DFT results

Crystal & Space group & Theory & Result & expt. \\
\hline
Mg$_2$FeCo$_3$ & R$\bar{3}$m & r²SCAN & saturation magnetisation μ_0M_s 1.05 T; spin polarization at the Fermi level -48 % & - \\
GdMgCu & P-62m & r²SCAN & saturation magnetisation μ_0M_s 1.43 T; spin polarization at the Fermi level 7 % & saturation moment per atom = 2.433 μB (powder, 3 K, vibrating-sample magnetometry at 80 kOe) \\
Mg$_2$Co$_{12}$B$_7$ & Pm & r²SCAN & saturation magnetisation μ_0M_s 0.21 T; spin polarization at the Fermi level -10 % & - \\
NH$_4$CuPO$_4$·H$_2$O & Pmn2$_1$ & r²SCAN+U+rVV10 & saturation magnetisation μ_0M_s 0.10 T & - \\